{"compound": "Al2SnTe", "space_group": "I-42d", "method": "r2SCAN+rVV10", "ratio of bulk modulus to shear modulus": 1.85, "longitudinal sound velocity v_L [km/s]": 4.47, "transverse sound velocity [km/s]": 2.51, "average sound velocity [km/s]": 2.79, "Debye temperature [K]": 267, "κ_min [W/m·K]": 0.55}
{"compound": "BaYCuCoO5", "space_group": "P4mm", "method": "r2SCAN+U", "ratio of bulk modulus to shear modulus": 1.98, "longitudinal sound velocity v_L [km/s]": 5.81, "transverse sound velocity [km/s]": 3.19, "average sound velocity [km/s]": 3.56, "Debye temperature [K]": 455, "κ_min [W/m·K]": 1.2}
{"compound": "Ag2Hg7P8Br6", "space_group": "C2/m", "method": "r²SCAN", "ratio of bulk modulus to shear modulus": 3.11, "longitudinal sound velocity v_L [km/s]": 3.29, "transverse sound velocity [km/s]": 1.56, "average sound velocity [km/s]": 1.76, "Debye temperature [K]": 179, "κ_min [W/m·K]": 0.42}
{"compound": "TaIr2Zn", "space_group": "I4/mmm", "method": "r²SCAN", "remark": "metallic, and in good metals electrons carry most of the heat", "ratio of bulk modulus to shear modulus": 2.42, "longitudinal sound velocity v_L [km/s]": 4.90, "transverse sound velocity [km/s]": 2.53, "average sound velocity [km/s]": 2.83, "Debye temperature [K]": 343, "κ_min [W/m·K]": 0.92}
{"compound": "C15H16O2S", "space_group": "P-1", "method": "r2SCAN+rVV10", "ratio of bulk modulus to shear modulus": 2.62, "longitudinal sound velocity v_L [km/s]": 3.59, "transverse sound velocity [km/s]": 1.80, "average sound velocity [km/s]": 2.02, "Debye temperature [K]": 289, "κ_min [W/m·K]": 0.92}
{"compound": "Bi2FeCrO6", "space_group": "R3", "method": "r2SCAN+U", "ratio of bulk modulus to shear modulus": 2.16, "longitudinal sound velocity v_L [km/s]": 4.90, "transverse sound velocity [km/s]": 2.62, "average sound velocity [km/s]": 2.93, "Debye temperature [K]": 378, "κ_min [W/m·K]": 1.1}
{"compound": "K3InP2", "space_group": "Ibam", "method": "r2SCAN+rVV10", "ratio of bulk modulus to shear modulus": 1.85, "longitudinal sound velocity v_L [km/s]": 3.70, "transverse sound velocity [km/s]": 2.07, "average sound velocity [km/s]": 2.31, "Debye temperature [K]": 219, "κ_min [W/m·K]": 0.44}
{"compound": "La2Ir4PtGe3", "space_group": "P-4m2", "method": "r²SCAN", "remark": "metallic, and in good metals electrons carry most of the heat", "ratio of bulk modulus to shear modulus": 3.82, "longitudinal sound velocity v_L [km/s]": 4.19, "transverse sound velocity [km/s]": 1.84, "average sound velocity [km/s]": 2.08, "Debye temperature [K]": 233, "κ_min [W/m·K]": 0.62}
{"compound": "Mg3MnRh4", "space_group": "Pmmm", "method": "r²SCAN", "remark": "metallic, and in good metals electrons carry most of the heat", "ratio of bulk modulus to shear modulus": 1.93, "longitudinal sound velocity v_L [km/s]": 5.50, "transverse sound velocity [km/s]": 3.05, "average sound velocity [km/s]": 3.39, "Debye temperature [K]": 415, "κ_min [W/m·K]": 1.1}
{"compound": "ErPdSn", "space_group": "P-62m", "method": "r²SCAN", "remark": "metallic, and in good metals electrons carry most of the heat", "ratio of bulk modulus to shear modulus": 2.21, "longitudinal sound velocity v_L [km/s]": 4.09, "transverse sound velocity [km/s]": 2.17, "average sound velocity [km/s]": 2.43, "Debye temperature [K]": 261, "κ_min [W/m·K]": 0.61}
{"compound": "ZrCu4Ga", "space_group": "F-43m", "method": "r²SCAN", "remark": "metallic, and in good metals electrons carry most of the heat", "ratio of bulk modulus to shear modulus": 7.12, "longitudinal sound velocity v_L [km/s]": 4.56, "transverse sound velocity [km/s]": 1.57, "average sound velocity [km/s]": 1.78, "Debye temperature [K]": 221, "κ_min [W/m·K]": 0.75}
{"compound": "MgMn6P4", "space_group": "P-6m2", "method": "r²SCAN", "remark": "metallic, and in good metals electrons carry most of the heat", "ratio of bulk modulus to shear modulus": 1.34, "longitudinal sound velocity v_L [km/s]": 6.44, "transverse sound velocity [km/s]": 3.94, "average sound velocity [km/s]": 4.35, "Debye temperature [K]": 553, "κ_min [W/m·K]": 1.5}
{"compound": "MnFeRuAl", "space_group": "F-43m", "method": "r²SCAN", "remark": "metallic, and in good metals electrons carry most of the heat", "ratio of bulk modulus to shear modulus": 2.04, "longitudinal sound velocity v_L [km/s]": 5.75, "transverse sound velocity [km/s]": 3.13, "average sound velocity [km/s]": 3.49, "Debye temperature [K]": 444, "κ_min [W/m·K]": 1.2}
{"compound": "Y3Au2Al", "space_group": "P4/mmm", "method": "r²SCAN", "remark": "metallic, and in good metals electrons carry most of the heat", "ratio of bulk modulus to shear modulus": 2.33, "longitudinal sound velocity v_L [km/s]": 3.99, "transverse sound velocity [km/s]": 2.08, "average sound velocity [km/s]": 2.33, "Debye temperature [K]": 243, "κ_min [W/m·K]": 0.56}
{"compound": "Ni5SiB", "space_group": "P4/mmm", "method": "r²SCAN", "remark": "metallic, and in good metals electrons carry most of the heat", "ratio of bulk modulus to shear modulus": 2.49, "longitudinal sound velocity v_L [km/s]": 6.85, "transverse sound velocity [km/s]": 3.50, "average sound velocity [km/s]": 3.93, "Debye temperature [K]": 544, "κ_min [W/m·K]": 1.7}
{"compound": "ZnIn2Ga", "space_group": "R3m", "method": "r²SCAN", "remark": "metallic, and in good metals electrons carry most of the heat", "ratio of bulk modulus to shear modulus": 4.54, "longitudinal sound velocity v_L [km/s]": 2.91, "transverse sound velocity [km/s]": 1.20, "average sound velocity [km/s]": 1.36, "Debye temperature [K]": 143, "κ_min [W/m·K]": 0.37}
{"compound": "Rb2P2S6", "space_group": "Immm", "method": "r2SCAN+rVV10", "ratio of bulk modulus to shear modulus": 1.73, "longitudinal sound velocity v_L [km/s]": 3.11, "transverse sound velocity [km/s]": 1.78, "average sound velocity [km/s]": 1.98, "Debye temperature [K]": 197, "κ_min [W/m·K]": 0.42}
{"compound": "Ru2PdAl3", "space_group": "P4/mmm", "method": "r²SCAN", "remark": "metallic, and in good metals electrons carry most of the heat", "ratio of bulk modulus to shear modulus": 1.82, "longitudinal sound velocity v_L [km/s]": 6.60, "transverse sound velocity [km/s]": 3.71, "average sound velocity [km/s]": 4.13, "Debye temperature [K]": 516, "κ_min [W/m·K]": 1.4}
{"compound": "LiEu2Fe2N3", "space_group": "C2/c", "method": "r²SCAN", "ratio of bulk modulus to shear modulus": 1.63, "longitudinal sound velocity v_L [km/s]": 4.80, "transverse sound velocity [km/s]": 2.79, "average sound velocity [km/s]": 3.09, "Debye temperature [K]": 380, "κ_min [W/m·K]": 0.98}
{"compound": "PbSe", "space_group": "Cm", "method": "r2SCAN+rVV10", "ratio of bulk modulus to shear modulus": 3.23, "longitudinal sound velocity v_L [km/s]": 2.34, "transverse sound velocity [km/s]": 1.10, "average sound velocity [km/s]": 1.24, "Debye temperature [K]": 119, "κ_min [W/m·K]": 0.26, "measured": "PbSe (Fm-3m): longitudinal speed of sound = 3200 m/s (300 K, ultrasonic pulse-echo), transverse speed of sound = 1750 m/s (300 K, ultrasonic pulse-echo), mean speed of sound = 1.805 km/s (polycrystal, 295 K, ultrasonic pulse-echo), Debye temperature = 138 K (200 K, calorimetric)"}
{"compound": "NbMnRu2", "space_group": "Fm-3m", "method": "r²SCAN", "remark": "metallic, and in good metals electrons carry most of the heat", "ratio of bulk modulus to shear modulus": 2.31, "longitudinal sound velocity v_L [km/s]": 6.01, "transverse sound velocity [km/s]": 3.15, "average sound velocity [km/s]": 3.52, "Debye temperature [K]": 427, "κ_min [W/m·K]": 1.1}
{"compound": "La4RuIn", "space_group": "F-43m", "method": "r²SCAN", "remark": "metallic, and in good metals electrons carry most of the heat", "ratio of bulk modulus to shear modulus": 2.80, "longitudinal sound velocity v_L [km/s]": 3.26, "transverse sound velocity [km/s]": 1.60, "average sound velocity [km/s]": 1.80, "Debye temperature [K]": 173, "κ_min [W/m·K]": 0.37}
{"compound": "Hf4ZrFe5", "space_group": "P4/mmm", "method": "r²SCAN", "remark": "metallic, and in good metals electrons carry most of the heat", "ratio of bulk modulus to shear modulus": 1.89, "longitudinal sound velocity v_L [km/s]": 4.68, "transverse sound velocity [km/s]": 2.61, "average sound velocity [km/s]": 2.90, "Debye temperature [K]": 347, "κ_min [W/m·K]": 0.89}
{"compound": "Ta2Te3", "space_group": "P21/m", "method": "r2SCAN+rVV10", "remark": "metallic, and in good metals electrons carry most of the heat", "ratio of bulk modulus to shear modulus": 1.50, "longitudinal sound velocity v_L [km/s]": 2.78, "transverse sound velocity [km/s]": 1.65, "average sound velocity [km/s]": 1.83, "Debye temperature [K]": 183, "κ_min [W/m·K]": 0.38}